DFT results

Formula; Symmetry; Method; Result; experiment
PtFe3Sc2; P6_3/mmc; r²SCAN; "reflectance trough wavelength 440 nm; reflectivity at the dip 48 %"; -
Cu2MgSiS4; I-42m; GGA-PBEsol; V/N 18.3 Å^3/atom; Cu2MgSiS4 (Pmn21): volume 18.83 Å³/atom (293 K, diffraction)